DFT results

When a (11$\bar{2}$0) slab of RbPdF$_6$ (about 8 Å thick (on the ordered crystal's own axes), with Br for the outermost F) is calculated with GAM, the theoretical energy band gap is 0.00 eV. When K$_3$Sr$_2$PtO$_6$ (C2/m, no. 12) is calculated with hybrid DFT (HSE06), the theoretical energy band gap is 1.27 eV. We ran r²SCAN+rVV10 on FrCl (Fm-3m) and found that its theoretical energy band gap is 4.72 eV. We ran hybrid DFT (HSE06) on ordered Hf$_{0.75}$Zr$_{0.25}$O$_2$ (P1, no. 1) and found that its theoretical energy band gap is 5.78 eV. When CdSe (Pmmn, no. 59) is calculated with hybrid DFT (HSE06), the theoretical energy band gap is 1.61 eV. In the lab, CdSe (phase not stated) shows a band gap of 1.7 eV (bulk macrocrystals). We ran hybrid DFT (HSE06) on Li2CrOF5 (Cm) (on the lattice of Li2MoOF5) and found that its theoretical energy band gap is 4.06 eV. When K$_2$BiSbS$_4$ (P2/m, no. 10) is calculated with hybrid DFT (HSE06), the theoretical energy band gap is 1.63 eV. We ran hybrid DFT (HSE06) on MgCd2S2Se (I-4m2) (on the lattice of MgZn2S2Se) and found that its theoretical energy band gap is 2.90 eV. We ran vdW-DF-cx on Sc$_2$HfIr$_3$(1 1 0) (P4/mmm, no. 123) (8.8 Å film) and found that its theoretical energy band gap is 0.00 eV. When Ag(BF$_4$)$_2$ (C2/m, no. 12) is calculated with hybrid DFT (HSE06), the theoretical energy band gap is 2.74 eV. We ran hybrid DFT (HSE06) on RbP$_4$N$_7$ (Pnma, no. 62) and found that its theoretical energy band gap is 5.32 eV. When VSe4 (C2/c) is calculated with r²SCAN+rVV10, the theoretical energy band gap is 0.76 eV. When CTe2 (P42/mnm) is calculated with DFT (r2SCAN), the theoretical energy band gap is 0.90 eV. We ran BLYP on RhIr$_7$ (Fm$\bar{3}$m, no. 225) and found that its theoretical energy band gap is 0.00 eV. When double perovskite Ba$_2$CaIrO$_6$ is calculated with hybrid DFT (HSE06), the theoretical energy band gap is 1.70 eV. When 4H-GaSe is calculated with hybrid DFT (HSE06), the theoretical energy band gap is 1.87 eV. Experiment gives GaSe (P63mc) a band gap of 2.3 eV (film, 3 layers, 77 K, scanning tunnelling spectroscopy). We ran DFT (r2SCAN) on K$_2$InSb (Cmcm, no. 63) and found that its theoretical energy band gap is 0.00 eV. When SnWO$_5$ (Amm2, no. 38) is calculated with TPSS, the theoretical energy band gap is 0.00 eV. We ran r²SCAN+D3(BJ)-ATM+SOC on Ba$_2$P(0 0 1) (Fd$\bar{3}$m, no. 227) (13.1 Å film) and found that its theoretical energy band gap is 0.00 eV. When SrCuSn (P6$_3$/mmc, no. 194) is calculated with HSE03, the theoretical energy band gap is 0.00 eV. We ran hybrid DFT (HSE06) on C$_4$H$_6$O$_6$ (P2$_1$, no. 4) and found that its theoretical energy band gap is 6.11 eV. We ran hybrid DFT (HSE06) on Sr2AlNbO6 (Fm-3m) and found that its theoretical energy band gap is 4.51 eV. We ran hybrid DFT (HSE06) on NiO (Fm$\bar{3}$m, no. 225) (on the r2SCAN+U structure) and found that its theoretical energy band gap is 4.47 eV. In experiments on it, the band gap is 4.0 eV (NaCl type, approximate experimental value). When Ag$_2$Ni$_5$ (I4/mmm, no. 139) is calculated with hybrid DFT (HSE06) (remark: doubtful: the cell isn't fully relaxed), the theoretical energy band gap is 0.00 eV. When In$_3$IrO (R$\bar{3}$c, no. 167) is calculated with DFT (r2SCAN), the theoretical energy band gap is 0.00 eV. When BaO (P63mc) is calculated with DD-RSH-CAM, the theoretical energy band gap is 4.90 eV. Experiment gives BaO (rocksalt, Fm-3m) a band gap of 4.0 eV. We ran r²SCANh on BiInO3 (Pna21) and found that its theoretical energy band gap is 4.19 eV. When AgCu$_3$Zn$_4$ (P4/mmm, no. 123) (+1.5% uniaxial strain along [001]) is calculated with r²SCAN-L, the theoretical energy band gap is 0.00 eV. We ran hybrid DFT (HSE06) on KTlPdBr$_6$ (C2, no. 5) and found that its theoretical energy band gap is 2.06 eV. We ran DFT (r2SCAN) on Ni$_7$AlSn$_2$As$_2$ (I4/mmm, no. 139) and found that its theoretical energy band gap is 0.00 eV. When RbH$_3$Cl$_4$ (R$\bar{3}$c, no. 167) is calculated with hybrid DFT (HSE06), the theoretical energy band gap is 7.01 eV. When Cs$_2$Mg$_2$SnTe$_4$ (C2/m, no. 12) is calculated with hybrid DFT (HSE06), the theoretical energy band gap is 1.74 eV.